Calculations on rhombohedral zinc nickel iridium oxide (ZnNi<sub>2</sub>IrO<sub>6</sub>) (R3) with r2SCAN+U and HSE06 yield a wavenumber of the most intense infrared band of 485 1/cm, an intensity of the strongest infrared line of 4027 km/mol, a sum of IR intensities of 10807 km/mol and a maximum polar-mode LO frequency ω<sub>LO</sub> of 688 1/cm.
With r2SCAN+rVV10 and r2SCAN, we obtain for AgZnInTe3 (Cm) an elastic stiffness constant C<sub>44</sub> of 20.0 GPa, an elastic stiffness constant C<sub>55</sub> of 17.3 GPa, an elastic stiffness constant C<sub>66</sub> of 11.9 GPa, an elastic stiffness constant C<sub>15</sub> of -2.0 GPa, an elastic stiffness constant C<sub>25</sub> of -4.8 GPa and an elastic stiffness constant C<sub>35</sub> of 6.7 GPa.
Calculations on rhombohedral SrLaAsS (R3m) with r2SCAN+rVV10 and r2SCAN yield a maximum e<sub>33</sub> over all directions of 0.23 C m⁻², an effective d<sub>33</sub> along the optimum direction of 2.2 pC/N, a maximum shear piezoelectric coefficient d of 4.3 pC/N, an unsigned hydrostatic piezo coefficient d<sub>h</sub> of 0.0 pC/N, a max. longitudinal piezo voltage constant g of 12.0 mV m/N and a (k_t²)_max of 0.2 %.
With SevenNet-0 (machine-learned potential), we obtain for rhombohedral potassium lithium niobium sulfide (KLiNb<sub>2</sub>S<sub>6</sub>) (R3) a bulk modulus B of 20 GPa.
With r2SCAN+rVV10, we obtain for BeAl<sub>2</sub>O<sub>4</sub> (100) covered by Rh (001) (remark: this method failed a lab check: a work of adhesion's change between two substrates) a work of separation W<sub>sep</sub> of 2.06 J m⁻², a work of adhesion W<sub>ad</sub> (at most 2γ_metal) of 2.06 J m⁻² and a contact angle (CA) of 109 deg.
With DFT-r2SCAN, we obtain for Ti3Ge (Cmcm) a mean atoms-in-molecules (AIM) charge on Ti of 0.63 e and a mean atoms-in-molecules (AIM) charge on Ge of -1.88 e.
Calculations on cubic nickel scandium oxide (Ni<sub>2</sub>Sc<sub>2</sub>O<sub>7</sub>) (Fd-3m) with r2SCAN+U yield an electron Fröhlich parameter α<sub>e</sub> of 0.810, an e⁻ polaron binding energy of 41 meV, an effective mass of the electron polaron of 1.1 m_0, an α<sub>h</sub> of 0.974, a hole polaron binding energy of 49 meV and a m<sub>pol</sub> (holes) of 1.6 m_0.
Calculations on Pb6SSeTe4 (Cm, #8) with AM05 (remark: doubtful) yield a harmonic average of the effective mass of holes over crystal directions of 0.215 m_0.
Calculations on Na<sub>In</sub> in rhombohedral ZnInGaO<sub>4</sub> (indium gallium zinc oxide) (R3m) with r2SCAN with HSE06 band edges (remark: further charges may be stable) yield a zero-phonon line (ZPL) for electron capture at q = -1 of 1.90 eV, an E<sub>rel</sub> (e⁻ capture at q = -1) of 0.80 eV, an average phonon energy for electron capture in charge state -1 of 56 meV, a HR factor S, lower limit (e⁻ capture, charge state -1) of 14.2, a classical electron capture barrier ΔE<sub>b</sub> (initial charge -1) of 0.38 eV and an emission peak energy for radiative electron capture in charge state -1 of 1.10 eV.
With DFT-r2SCAN, we obtain for GeO2 (Pnma) (remark: doubtful: it relaxed to a cell whose proportions differ from the given one's by over 8%) an atomic volume of 12.0 A^3/atom. In experiments on GeO2 (P42/mnm), the volume is 9.21 Å³/atom (diffraction).
With r2SCAN+rVV10, we obtain for rhombohedral GdHIF (R-3m) a nearest-neighbour Gd–H distance of 2.27 Å, a nearest-neighbour Gd–F distance of 2.35 Å and a nearest-neighbour Gd–I distance of 3.16 Å.
Calculations on the F<sub>S</sub>-Se<sub>S</sub> associate in molybdenite (molybdenum disulphide) (P6<sub>3</sub>/mmc) with DFT-r2SCAN yield a complex binding energy for F<sub>S</sub><sup>+</sup> + Se<sub>S</sub><sup>0</sup> ⇌ (F<sub>S</sub>–Se<sub>S</sub>)<sup>+</sup> (energy released on pairing) of 0.01 eV.
Calculations on distorted antiperovskite Ca<sub>3</sub>AsN(001) (2 Ca termination above Ca) with DFT-r2SCAN yield a specific surface energy of 0.90 J m⁻².
Calculations on conduction-band electrons in triclinic Ba<sub>3</sub>Ge<sub>2</sub>B<sub>6</sub>O<sub>16</sub> (P-1) with r2SCAN + SOC yield a max. power factor/τ (T = 300 K) of 3.2 ×10¹⁰ W/(m K² s), a max. power factor/τ (T = 600 K) of 8.5 ×10¹⁰ W/(m K² s) and a max. power factor/τ (T = 900 K) of 14 ×10¹⁰ W/(m K² s).
Calculations on a free-standing 2D crystal of monoclinic Sb<sub>2</sub>SeTe<sub>2</sub> (C2/m) (1-layer) with PET-OMAD-S+D3(BJ) (machine-learned potential) yield a cleavage energy E<sub>cl</sub> of 0.74 J m⁻².
Calculations on a dilute Te solute in HfNi4P2 (P42/mnm) with DFT-r2SCAN (remark: it replaces P) yield a solution energy referenced to the solute chemical potential at saturation of 1.78 eV and a volume difference relative to the pure host of 12.1 Å³ per solute atom.
Calculations on TiAg3 (P63/mmc) (-1% biaxial strain in the (0001) plane) with DFT-PBEsol yield a wavenumber of the lowest-lying optical phonon at the Brillouin zone centre (negative if imaginary) of 76.49 1/cm.
Calculations on monoclinic In<sub>3</sub>Al<sub>2</sub>PSb<sub>4</sub> (C2) ((001)-plane biaxial strain: +3%) with DFT-HSE06 yield a computed smallest direct gap of 0.724 eV, a harmonic average of the effective mass of holes over crystal directions of 0.116 m_0, an energy difference ΔE with respect to the unstrained lattice of 15.58 meV atom⁻¹ and an average in-plane stress (σ<sub>xx</sub> + σ<sub>yy</sub>)/2 (tensile > 0) of 2.663 GPa.
With DFT-r2SCAN, we obtain for rhombohedral lanthanum gallium carbide (La<sub>12</sub>Ga<sub>6</sub>C) (R-3) a μ_0M_s of 0.023 T and a Fermi-level spin polarization of 14 %.
Calculations on tetragonal scandium hafnium tantalum oxide (ScHfTaO<sub>6</sub>) (P4<sub>2</sub>nm) (absolute temperature 300 K) with DFT-r2SCAN yield a cutoff frequency for 50% of the phonon heat transport of 69 1/cm and a cutoff frequency for 90% of the phonon heat transport of 192 1/cm.
Calculations on MgZn2CdS2Se2 (Pm) with DFT-r2SCAN (remark: without LO-TO splitting) yield a top zone-centre optical mode of 346 1/cm.
Calculations on tetragonal RhAuAl<sub>2</sub> intermetallic (P4/mmm) with DFT-r2SCAN yield a number of 4d electrons per rhodium atom in filled states of 8.6, a mean energy of the filled rhodium 4d states measured from the Fermi level of -3.38 eV, a number of 5d electrons per gold atom in filled states of 9.6, a mean energy of the filled gold 5d states measured from the Fermi level of -5.94 eV, a number of 3p electrons per aluminum atom in filled states of 2.2 and a mean energy of the filled aluminum 3p states measured from the Fermi level of -4.90 eV.
Calculations on monoclinic calcium indium fluoride (CaInF<sub>5</sub>) (C2/c) with r2SCAN shifted to the HSE06 gap yield a refractive index for 589 nm light polarised parallel to the c-axis of 1.41, a n<sub>b</sub>(589 nm) of 1.42 and a refractive index at 589 nm normal to the bc plane of 1.43.
Calculations on monoclinic copper gold germanide (Cu<sub>6</sub>Au<sub>2</sub>Ge) (P2/m) with DFT-r2SCAN yield a width of the hyperbolic frequency range of 0.00 eV and an absorptive part ε<sub>2</sub> of the interband dielectric function averaged from 800 to 2500 nm of 53.